DFT results

* triclinic In2(C2O4)(SeO3)2·4H2O (space group No. 2): hybrid DFT (HSE06) computed least direct gap 5.32 eV
* RbTaO3 (space group Pm-3m): DFT (r2SCAN) computed least direct gap 2.99 eV
* monoclinic Te2ICl (space group No. 12): HSE06+D3 computed least direct gap 1.44 eV, density 5.34 g/cm³
* monoclinic Zn2Al3Sb3Te2 (space group No. 5): hybrid DFT (HSE06) computed least direct gap 2.21 eV
* tetragonal Rb2KVCl5 (space group No. 123): hybrid DFT (HSE06) computed least direct gap 4.03 eV
* monoclinic YAc3Te6 (space group No. 11): hybrid DFT (HSE06) computed least direct gap 0.88 eV
* NaBaBi (space group Pnma): hybrid DFT (HSE06) computed least direct gap 1.13 eV
* tetragonal Na3BN2 (space group No. 136): hybrid DFT (HSE06) computed least direct gap 3.04 eV
* ScUS3 (space group Cmcm): r2SCAN+rVV10 computed least direct gap 0.31 eV
* BaPb2F6 (space group P3): HSEsol computed least direct gap 5.29 eV, computed band gap with spin-orbit coupling 4.73 eV, density 7.67 g/cm³, energy above competing phases 34 meV/atom
* rhombohedral TlAsO3 (space group No. 148): hybrid DFT (HSE06) computed least direct gap 4.24 eV, density 5.95 g/cm³, energy above competing phases -40 meV/atom
* monoclinic P2TeO7 (space group No. 14): hybrid DFT (HSE06) computed least direct gap 5.91 eV
* cubic Na2Sn2O3 (space group No. 199): hybrid DFT (HSE06) computed least direct gap 0.81 eV
* triclinic KZr3I6 (space group No. 2), no spin: r2SCAN+D3 computed least direct gap 0.31 eV
* tetragonal HgBr (space group No. 139): hybrid DFT (HSE06) computed least direct gap 3.48 eV
* CaHfN2 (space group P63/mmc): hybrid DFT (HSE06) computed least direct gap 2.25 eV, density 7.88 g/cm³, energy above competing phases 30 meV/atom
* monoclinic CaP2SO9 (space group No. 4): DFT (r2SCAN) computed least direct gap 6.23 eV
* CuMnInSe2 (space group Cm): DFT (r2SCAN) computed least direct gap 1.35 eV
* monoclinic IBr2Cl (space group No. 11): hybrid DFT (HSE06) computed least direct gap 2.31 eV
* monoclinic Bi2PoS2 (space group No. 14): hybrid DFT (HSE06) computed least direct gap 1.24 eV
* monoclinic PbS2O7 (space group No. 15): r2SCANh computed least direct gap 6.09 eV, computed band gap with spin-orbit coupling 5.17 eV, density 3.83 g/cm³
* 2D layered perovskite Cs3Sb2I9: hybrid DFT (HSE06) computed least direct gap 1.87 eV
* Cs3V2Cl9 (space group P63/mmc): r2SCAN+U computed least direct gap 1.57 eV
* NaPb2SbTe4 (space group C2/m): hybrid DFT (HSE06) computed least direct gap 1.05 eV
* CuTe2Cl (space group P21): hybrid DFT (HSE06) computed least direct gap 1.77 eV
* tetragonal YOF (space group P4/nmm): PBE0 computed least direct gap 7.67 eV, density 5.14 g/cm³ [experimental value: YOF (R-3m): band gap 7.2 eV (powder); YOF (phase not stated): density 5.18 g/cm³]
* rhombohedral Li3BiS3 (space group No. 148): hybrid DFT (HSE06) computed least direct gap 3.18 eV
* orthorhombic Hf2Zr3O10 (space group No. 44): hybrid DFT (HSE06) computed least direct gap 5.59 eV
* Bi(BF4)F2 (space group P-1): r2SCAN+rVV10 computed least direct gap 6.20 eV
* Ga3RhO6 (space group R3): hybrid DFT (HSE06) computed least direct gap 4.04 eV
* MgGa2As2S4 (space group P-3m1): hybrid DFT (HSE06) computed least direct gap 1.74 eV
* GeAsP (space group Pmc21): hybrid DFT (HSE06) computed least direct gap 2.06 eV